{"compound": "alpha-PbO2-type germanium(IV) oxide", "method": "DFT-HSE06", "lattice thermal conductivity along a at 300 K by the Boltzmann equation in HSE06 [W/(m K)]": 29.40, "lattice thermal conductivity along b at 300 K by the Boltzmann equation in HSE06 [W/(m K)]": 24.73, "lattice thermal conductivity along c at 300 K by the Boltzmann equation in HSE06 [W/(m K)]": 30.65, "free path beyond which half of the heat is carried at 300 K by the Boltzmann equation in HSE06 [nm]": 73.4, "mean lattice thermal conductivity with one isotope of each element at 300 K by the Boltzmann equation in HSE06 [W/(m K)]": 29.33, "share of the heat-carrying phonons' scattering that is by four-phonon collisions at 300 K by the Boltzmann equation in HSE06 [%]": 1.7, "experimental value": "GeO2 (P42/mnm): thermal conductivity = 52.9 W/(m K) (film, 1100 nm, along c, 300 K, time-domain thermoreflectance)"}
{"compound": "C₁₄H₁₁KO₄", "space_group": "C2/c, No. 15", "method": "r2SCAN+rVV10 shifted to the HSE06 gap", "onset of direct absorption at 1 per μm [eV]": 4.70, "theoretical onset above band gap [eV]": 0.24, "onset of direct absorption at 10 per μm [eV]": 4.83, "direct absorption at 589 nm [per μm]": 0.00, "efficiency of an ideal solar cell 0.5 μm thick by direct absorption [%]": 0.0}
{"compound": "CoC₂N₄H₂ (cobalt(II) hydrogencyanamide)", "space_group": "Pnnm, No. 58", "method": "DFT-r2SCAN", "bulk modulus [GPa]": 35}
{"compound": "Zr2Ga2Al", "space_group": "P4/mbm", "method": "DFT-r2SCAN", "unscreened plasma energy of free electrons [eV]": 2.93, "least unscreened plasma energy over polarisations [eV]": 2.38, "lowest plasmon [eV]": 16.22, "sunlight absorbed by an opaque piece [%]": 47, "daylight through a 10 nm film [%]": 20, "width of hyperbolic range [eV]": 0.00}
{"compound": "CaAu₂Si₂ (calcium gold silicide)", "space_group": "I4/mmm, No. 139", "method": "DFT-PBEsol", "volume [Å³ per atom]": 18.5, "experimental value": "volume = 18.70 Å³/atom (diffraction)"}
{"compound": "C₁₄H₈CuF₄O₅", "space_group": "P1̄, No. 2", "method": "r2SCAN+rVV10", "field gradient Vzz (Cu) [×10²¹ V/m²]": -15.9, "field gradient's asymmetry (Cu)": 0.01, "quadrupole coupling size (Cu) [MHz]": 84.7, "highest NQR line (Cu) [MHz]": 42.4}
{"compound": "AgHgVO₄ (silver mercury vanadium oxide)", "space_group": "C2, No. 5", "system": "hole-type charge carriers", "method": "r2SCAN with spin–orbit coupling", "Seebeck coefficient at 300 K (doping 1e+18 per cm³) [μV/K]": 669, "Seebeck coefficient at 300 K (doping 1e+19 per cm³) [μV/K]": 471, "Seebeck coefficient at 300 K (doping 1e+20 per cm³) [μV/K]": 275, "Seebeck coefficient at 300 K (doping 1e+21 per cm³) [μV/K]": 96}
{"compound": "InGaZnO₄ (indium gallium zinc oxide)", "space_group": "P2/m, No. 10", "system": "silicon–silicon complex (Si(Ga)–Si(Ga)), ordered alloy phase", "method": "PBE0", "binding energy (positive if they attract) (Si_Ga(+1) + Si_Ga(+1) → Si_Ga–Si_Ga(+2)) [eV]": 0.09}
{"compound": "half-Heusler titanium cobalt antimonide", "method": "BLYP", "longitudinal speed of sound [km/s]": 5.44, "transverse speed of sound [km/s]": 3.02, "Debye temperature [K]": 383, "experimental value": "longitudinal speed of sound = 5.699 km/s, transverse speed of sound = 3.237 km/s, Debye temperature = 416 K (polycrystal, from elastic constants, from speeds of sound)"}
{"compound": "CInOSc", "space_group": "P6₃mc, No. 186", "method": "DD-PBE0", "theoretical smallest direct gap [eV]": 1.538}
{"compound": "InAlSn2", "space_group": "P4/mmm", "method": "DFT-r2SCAN", "states at Fermi level with spin-orbit coupling [per eV per atom]": 0.43}
{"compound": "NiGe2", "space_group": "Fm-3m", "method": "DFT-r2SCAN", "root mean square Fermi speed [×10⁶ m/s]": 0.85, "coupling weighted logarithmic mean phonon energy [meV]": 14, "coupling weighted root mean square phonon energy [meV]": 18, "lambda times mean square phonon energy [meV²]": 120, "phonon energy below which half of lambda lies [meV]": 15, "highest phonon energy [meV]": 30}
{"compound": "intermetallic CaMg₄Ag₂", "space_group": "P4₂/mnm, No. 136", "method": "DFT-r2SCAN", "quadrupole coupling size (Mg) [MHz]": 4.76, "highest NQR line (Mg) [MHz]": 1.41, "field gradient Vzz (Ag) [×10²¹ V/m²]": 6.54, "field gradient's asymmetry (Ag)": 0.18}
{"compound": "NpO₆RbSb", "space_group": "Imma, No. 74", "system": "Mössbauer signal from 237Np nuclei", "method": "DFT-r2SCAN", "isomer shift against NpAl2 (Np) [mm/s]": -62}
{"compound": "intermetallic CrRh₂Pt", "space_group": "I4̄m2, No. 119", "method": "DFT-r2SCAN", "plasma frequency [eV]": 4.58, "rms Fermi velocity [×10⁵ m/s]": 2.97, "resistivity times mean free path [×10⁻¹⁶ Ω m²]": 7.82, "lowest plasma frequency [eV]": 3.79, "highest plasma frequency [eV]": 4.93, "resistivity times mean free path along best axis [×10⁻¹⁶ Ω m²]": 7.17}
{"compound": "C₁₄H₁₂CoN₂O₁₀", "space_group": "P1̄, No. 2", "method": "r2SCAN+rVV10 shifted to the HSE06 gap", "refractive index at 589 nm (at 51° from a)": 1.48, "refractive index at 589 nm (at 23° from b)": 1.91, "refractive index at 589 nm (at 35° from c)": 1.98}
{"compound": "C₄OTi₅", "space_group": "C2/m, No. 12", "method": "DFT-r2SCAN", "states at the Fermi level [per eV per atom]": 0.30}
{"compound": "intermetallic LaZr₂Ga₂", "space_group": "I4/mmm, No. 139", "method": "DFT-r2SCAN", "mean interband ε2 from 800 to 2500 nm": 24}
{"compound": "Bi₃S₅ (bismuth sulfide)", "space_group": "P1̄, No. 2", "method": "r2SCAN+rVV10", "formation energy [eV per atom]": -0.41}
{"compound": "SbBr₃ (antimony(III) bromide)", "space_group": "P1̄, No. 2", "method": "rVV10", "longest distance from Br to its first shell of neighbours [Å]": 2.965}
{"compound": "intermetallic TiNiPt₂", "space_group": "I4/mmm, No. 139", "method": "DFT-r2SCAN", "quadrupole coupling size (Ni) [MHz]": 18.7, "highest NQR line (Ni) [MHz]": 9.34}
{"compound": "FSTb", "space_group": "P4/nmm, No. 129", "system": "conduction-band electrons", "method": "DFT-HSE06", "Seebeck coefficient at 900 K (doping 1e+18 per cm³) [μV/K]": -522, "Seebeck coefficient at 900 K (doping 1e+19 per cm³) [μV/K]": -325, "Seebeck coefficient at 900 K (doping 1e+20 per cm³) [μV/K]": -145}
{"compound": "F-43m GaN(100) on Ia-3 Sc2O3(100)", "method": "r2SCAN+rVV10 with HSE06 band edges", "valence offset (film less substrate) [eV]": 1.88, "conduction offset (film less substrate) [eV]": -0.805, "experimental value": "the interface of GaN with Sc2O3: valence band offset = 0.8 eV (GaN's edge is the higher, pulsed laser deposited film, XPS), conduction band offset = 2.1 eV (Sc2O3's edge is the higher, plasma-enhanced MBE film, XPS)"}
{"compound": "Rb2U3TcO12", "space_group": "R-3m", "method": "r2SCAN shifted to the HSE06 gap", "theoretical onset above band gap [eV]": 0.19, "onset of direct absorption at 10 per μm [eV]": 3.48, "direct absorption at 589 nm [per μm]": 0.00, "efficiency of an ideal solar cell 0.5 μm thick by direct absorption [%]": 8.1}
{"compound": "As₄CdIn₄S", "space_group": "R3m, No. 160", "method": "r2SCAN with spin–orbit coupling", "remark": "The undoped crystal's own electrons and holes change the coefficient by 10 μV/K or more up to 10¹⁸ per cm³ at 300 K, up to 10¹⁹ at 600 K and up to 10²⁰ at 900 K, and the second set's often at heavier doping and lower temperature too. Those values, of which some even have their sign reversed, hang on the gap, and on giving electrons and holes the same relaxation time. r2SCAN usually makes a gap too narrow. HSE06 gives these bands a gap of 0.39 eV", "undoped Seebeck coefficient (300 K) [μV/K]": -138, "undoped Seebeck coefficient (600 K) [μV/K]": -115, "undoped Seebeck coefficient (900 K) [μV/K]": -107}
{"compound": "MnGe2", "space_group": "I4/mcm", "method": "DFT-r2SCAN", "states at the Fermi level per eV per atom of its element (Mn 3d)": 0.72, "states at the Fermi level per eV per atom of its element (Ge 4s)": 0.031, "states at the Fermi level per eV per atom of its element (Ge 4p)": 0.27}
{"compound": "AlVO₃ (aluminum vanadium oxide)", "space_group": "P1̄, No. 2", "method": "GW (G₀W₀@r2SCAN)", "theoretical band gap [eV]": 1.58}
{"compound": "intermetallic Sr₂Ga₂Al₃", "space_group": "C2/m, No. 12", "method": "DFT-r2SCAN", "states at the Fermi level per eV per atom of its element (Sr 4d)": 0.44, "states at the Fermi level per eV per atom of its element (Ga 4s)": 0.020, "states at the Fermi level per eV per atom of its element (Ga 4p)": 0.39, "states at the Fermi level per eV per atom of its element (Al 3p)": 0.31}
{"compound": "Cu₂GeS₃ (copper germanium sulphide)", "space_group": "Cmc2₁, No. 36", "method": "DFT-PBEsol", "electron effective mass [electron masses]": 0.08}
{"compound": "K₃TlCe₃S₈ (potassium thallium cerium sulfide)", "space_group": "R3̄m, No. 166", "method": "r2SCAN+rVV10", "states at Fermi level with spin-orbit coupling [per eV per atom]": 1.07}
{"compound": "BeCu₂GeTe₄", "space_group": "I4̄, No. 82", "method": "DFT-HSE06", "theoretical widest gap near the Fermi level [eV]": 0.794, "theoretical gap between filled and empty levels [eV]": 0.794}
{"compound": "BaTi8O16", "space_group": "P-1", "method": "r2SCAN+U", "elastic constant (C24) [GPa]": -30.5, "elastic constant (C25) [GPa]": 0.2, "elastic constant (C26) [GPa]": 1.5, "elastic constant (C34) [GPa]": 0.6, "elastic constant (C35) [GPa]": 0.8, "elastic constant (C36) [GPa]": 0.0}